Simulation summary

Q: What does r2SCAN+U give for SrV₈O₂₀ (space group No. 3)?
A: The total magnetic moment per atom is 0.00 μB/atom.

Q: What does r2SCAN+rVV10 give for Cs₃BiSe₃ (space group No. 198)?
A: The mean atomic volume is 41.8 Å^3/atom.

Q: What does DFT-PBEsol give for cubic GaP?
A: The mean atomic volume is 20.1 Å^3/atom.
Experiment gives it a volume of 20.24 Å³/atom (diffraction).

Q: What does DFT-PBEsol give for ScAlN2 (space group P3m1) (+1.2% biaxial strain in the (0001) plane)?
A: The lowest optical phonon frequency at Γ (imaginary shown as negative) is 219.3 1/cm, the κl,avg (300 K) is 62.90 W/m·K, the κ_lat ⊥ c at 300 K is 65.58 W/m·K, the κph ∥ c at 300 K is 57.54 W/m·K and the direction-averaged lattice contribution to the thermal conductivity at 300 K with every element isotopically pure is 62.93 W/m·K.

Task: estimate the Boltzmann equation in r2SCAN result for RbSbF6 (space group R-3) (temperature: 300).
Answer: average relative linewidth ⟨Γ/ω⟩ at 300 K from the r2SCAN phonon Boltzmann equation 11.4 %

Task: estimate the r2SCAN+rVV10 result for Cs₂Bi₄S₇ (space group No. 12).
Answer: mean atomic volume 29.8 Å^3/atom

Task: estimate the r2SCAN, for the best-conducting or the mean polarisation result for KNa₂Zn₂Sb₄ (space group No. 129).
Answer: energy of the first plasmon for the polarisation of highest conductivity or averaged over polarisations 1.99 eV

Task: estimate the r2SCAN+rVV10 result for Rb₃Sb₂ (space group No. 127).
Answer: mean atomic volume 45.7 Å^3/atom

Task: estimate the DFT-r2SCAN result for Th5P6 (space group C2/m).
Answer: E_form -1.51 eV atom⁻¹

Q: What does DFT-HSE06 give for Rb2PtAs2 (space group Cmcm)?
A: The calculated electronic band gap is 1.27 eV.

Task: estimate the DFT-r2SCAN result for RhTe₃ (space group No. 12) (wavelength: 633, thickness: 10).
Answer: b* value -1, chroma C* 2, solar absorptance αs (flat surface) 47 %, T_vis (daylight, 10 nm thick film) 19 %, width of the energy window where the principal components of Re ε differ in sign 0.11 eV and reflectance difference between polarizations at 633 nm 15 points

Task: estimate the r2SCAN+U+rVV10 result for SrMnBr4 (space group P2/m).
Answer: site magnetic moment (max.) 4.59 μB, magnetization 0.00 T and energy by which FM order is favored over the best competing order -1 meV per magnetic atom

Q: What does an optimally tuned hybrid with spin-orbit coupling give for LuYAl₂O₆ (space group No. 31)?
A: The calculated electronic band gap is 8.80 eV.

Task: estimate the DD-r2SCANH with spin-orbit coupling result for YSc₂Se₃I₃ (space group No. 59).
Answer: DD-r²SCANH direct–fundamental gap difference Eg,dir − Eg 0.08 eV

Task: estimate the DFT (LDA) result for AlBN₂ (space group No. 115) (ε_biax = +3% in the (001) plane).
Answer: energy relative to the unstrained structure 21.58 meV/atom and average in-plane stress (σxx + σyy)/2 (tensile > 0) 13.89 GPa

Q: What does DFT-r2SCAN give for Si: the Si(001) surface with 2 F and 1 Si added, structure edd84a?
A: The energy relative to the starting structure is 0.23 eV.

Task: estimate the PW91 result for Ca₃GeAs (space group No. 221).
Answer: mean atomic volume 33.0 Å^3/atom

Task: estimate the DFT-r2SCAN result for the (11-20) surface plane of NiAs-type BeTe.
Answer: vacuum work function 5.91 eV

Task: estimate the DFT-r2SCAN result for Hf₃TiC₃N (space group No. 221).
Answer: total magnetic moment per atom 0.00 μB/atom

Task: estimate the r2SCAN+rVV10 result for TiTaTe₄ (space group No. 10).
Answer: volumetric mass density 7.31 g/cm^3, ΔE vs. competing phases 24 meV/atom, E_coh per atom 4.48 eV atom⁻¹ and total DOS at the Fermi energy 0.53 per eV per atom

Task: estimate the DFT-r2SCAN result for SrLaNi₄Pt₆ (space group No. 191).
Answer: E_form -0.61 eV atom⁻¹

Task: estimate the r2SCAN result for GaAs containing 10^19.2 Be atoms/cm³, grown at 950 °C and anion richness 0.5 (0 = anion-poor, 1 = anion-rich).
Answer: log₁₀ of the hole density in cm⁻³ 19.20, log₁₀(compensating charge density/cm⁻³) 13.61, log₁₀(solubility/cm⁻³) 20.73 and supersaturation of the dopant -0.860 eV

Task: estimate the DFT-r2SCAN result for Cu2ZnAl2Se5 (space group C222).
Answer: volumetric mass density 4.88 g/cm^3, ΔE vs. competing phases 9 meV/atom and E_coh per atom 3.67 eV atom⁻¹

Q: What does PBE0@PBE give for GaAl₂N₃ (space group No. 164)?
A: The calculated electronic band gap is 4.91 eV.
Experimentally, GaAl2N3 (alloy, P63mc) has a band gap of 4.87 eV (film, optical transmittance and reflectance).

Q: What does PET-MAD (on structures that it relaxed, not DFT) give for the (130) surface plane of Pd₅P (space group No. 63)?
A: The Ea(CH₄(g) dissociative adsorption, MLIP//MLIP) is 0.64 eV and the MLIP activation barrier Ea for dissociation of adsorbed CH₄ at MLIP-optimized geometries is 0.90 eV.

Task: estimate the PET-OMat-S (machine-learned potential) result for TiGeSi (space group Fdd2).
Answer: E_form -0.46 eV atom⁻¹

Task: estimate the a calculation of effective masses (r2SCAN on HSE06's structure, without spin-orbit coupling) result for ZnGa₂GeO₆ (space group No. 146).
Answer: mean hole effective mass mh* 3.15 m_0, electron DOS mass 0.25 m_0, smallest principal value of the conduction-band effective mass tensor 0.26 m_0, effective electron mass mn* in the direction of largest mass 0.26 m_0, energy of the next band above the CBM at the same k-point, relative to the CBM 3.95 eV and m*_DOS,h 5.52 m_0

Task: estimate the r2SCAN+U result for CaFeF₆ (space group No. 2).
Answer: volumetric mass density 3.16 g/cm^3

Task: estimate the DFT-HSE06 result for KCeIO₆ (space group No. 149).
Answer: calculated electronic band gap 3.71 eV

Task: estimate the DFT-r2SCAN result for CsIr₂GeSi (space group No. 107).
Answer: volumetric mass density 8.33 g/cm^3, E_coh per atom 5.11 eV atom⁻¹ and total DOS at the Fermi energy 0.51 per eV per atom

Task: estimate the DFT-r2SCAN result for Ba₂Cu₂MnO₂Se₂ (space group No. 139).
Answer: calculated electronic band gap 0.87 eV

Task: estimate the DFT (LDA) result for SrCd₃O₄ (space group No. 221).
Answer: E_form -1.67 eV atom⁻¹